crystal  space group  system  experimental value  functional  remark  result
rhombohedral Fe5Al2  R-3m  -  -  PBEsol  -  resistivity ρ at 300 K 14.0 μΩ·cm
monoclinic cobalt diarsenide  P2_1/c  free carriers (electrons)  -  r2SCAN + spin-orbit coupling  The undoped crystal's own electrons and holes change the coefficient by 10 μV/K or more up to 10¹⁸ per cm³ at 300 K, up to 10²⁰ at 600 K and up to 10²⁰ at 900 K, and the second set's often at heavier doping and lower temperature too. Those values hang on the gap, and on giving electrons and holes the same relaxation time. r2SCAN usually makes a gap too narrow. HSE06 gives these bands a gap of 0.28 eV  (S²σ/τ)_max at T = 300 K 38 ×10¹⁰ W/(m K² s); (S²σ/τ)_max at T = 600 K 85 ×10¹⁰ W/(m K² s); (S²σ/τ)_max at T = 900 K 110 ×10¹⁰ W/(m K² s)
tetragonal Mg4Sn5  I4/mmm  -  -  r2SCAN  -  average volume per atom 24.5 Å^3/atom
orthorhombic MgAu2  Cmcm  -  -  r2SCAN+rVV10  -  calculated electronic band gap 0.00 eV
damiaoite (PtIn2)  -  -  volume 21.48 Å³/atom (diffraction)  r2SCAN+SOC  -  average volume per atom 21.8 Å^3/atom
YSnF7  P21/c  F vacancy, site 4e at 0.48 0.23 0.36  -  r2SCAN with HSE06 band edges  -  (+/0) donor level above the valence band 5.07 eV; (+/0) donor level below the conduction band 2.60 eV; (0/−) acceptor level above the valence band 5.28 eV; (0/−) acceptor level below the conduction band 2.38 eV
TmHIBr  R3m  -  -  r2SCAN+rVV10  4f levels left out  energy above the hull (EAH) 9 meV atom⁻¹; mass density 6.71 g/cm^3; formation enthalpy with spin-orbit coupling -1.529 eV per atom
trigonal TaTi3S4Se4  P3m1  constrained to the TaMo3S4Se4 lattice  -  rVV10  without LO-TO splitting  maximum zone-center phonon frequency (no LO-TO splitting) 382 cm⁻¹
Li2V(CO3)(PO4)  P21  -  -  r2SCAN+U  -  C–O nearest-neighbor distance 1.25 angstrom; P–O nearest-neighbor distance 1.52 angstrom; Li–O nearest-neighbor distance 1.89 angstrom; V–O nearest-neighbor distance 1.94 angstrom
orthorhombic BeHf6N4  Cmcm  -  -  r2SCAN  -  calculated electronic band gap 0.00 eV
orthorhombic Tl2P2S6  Immm  -  volume 24.65 Å³/atom (diffraction)  r2SCAN  -  average volume per atom 25.6 Å^3/atom
tetragonal CaIrPtGe2  P4/nmm  -  -  r2SCAN  -  EFG tensor eigenvalue V_zz for Ca 0.42 ×10²¹ V/m²; asymmetry parameter η of the Ca EFG tensor 0.00; magnitude of C_Q(Ca) 0.411 MHz; highest ν_NQR(Ca) 0.088 MHz
triclinic RbAsCl3F  P1  -  -  r2SCAN  -  lowest zone-centre optic mode frequency (negative when imaginary) 46.70 cm⁻¹
quadruple perovskite YCu3Fe4O12  Im-3  -  -  r2SCAN  -  Néel temperature 606 K; magnetic transition temperature from mean-field theory (MFT) 836 K; paramagnetic Curie temperature θ_p -867 K; magnon bandwidth 99 meV; speed of the fastest magnons 31 km/s
rhombohedral BaIn2PbCl6  R3  constrained to the SrIn2PbCl6 lattice  -  PBEsol  -  lowest zone-centre optic mode frequency (negative when imaginary) 31.47 cm⁻¹
β-Ga2O3  C2/m  F on O's site next to Fe on Ga's site  -  r2SCAN  -  pairing energy (positive if bound) for F(O)• + Fe(Ga)• -> (F(O)–Fe(Ga))•• -0.39 eV; pairing energy (positive if bound) for F(O)• + Fe(Ga)× -> (F(O)–Fe(Ga))• 0.02 eV; pairing energy (positive if bound) for F(O)• + Fe(Ga)′ -> (F(O)–Fe(Ga))× 0.71 eV
Na3LiMn2O6  C2/m  -  -  r2SCAN+U  -  Curie point T_c 19 K; magnetic transition temperature from mean-field theory (MFT) 34 K; paramagnetic Curie temperature θ_p 34 K; magnon bandwidth 9.1 meV; spin wave stiffness D 5.1 meV Å²; exchange stiffness 0.11 pJ/m
monoclinic In3GaN4  Cm  In self-interstitial (In(i))  -  r2SCAN with HSE06 band edges  further charges may be stable  (3+/2+) triple donor level above the valence band 0.94 eV; (3+/2+) triple donor level below the conduction band 0.06 eV; (2+/+) double donor level above the valence band 0.98 eV; (2+/+) double donor level below the conduction band 0.03 eV; (+/0) donor level above the valence band 1.00 eV; (+/0) donor level below the conduction band 0.01 eV
V2CoIr2CuAl2  P-4m2  -  -  r2SCAN  -  highest ν_NQR(Al) 0.275 MHz
Cs4Te3SeS2  Pm  -  -  r2SCAN+rVV10  -  magnetization M 0.00 μB/atom
orthorhombic CeNiC2  Amm2  double counting: fixed, bands: r2scan, kelvin: 600  -  r2SCAN+DMFT at 600 K with a fixed double counting and no 4f levels on trivalent Ce  -  magnetic-ion share of the DMFT DOS at the gap edge where that share is smaller (0 if gapless or if a wide band sets the gap) 0.00 %
cubic MgRh2Sn  Fm-3m  -  -  r2SCAN  -  compression modulus 166 GPa
rhombohedral AsAt3  R-3  pressurized to 3 GPa  -  r2SCAN+rVV10  -  average volume per atom 35.2 Å^3/atom
monoclinic C18H30Ni2O24Zn  C2  -  -  r2SCAN+U+rVV10  -  N_V (300 K) 9.4e+20 cm⁻³; energy separation to the next valence band of the same spin 0.00 eV; absolute VBM↑–VBM↓ separation 0.30 eV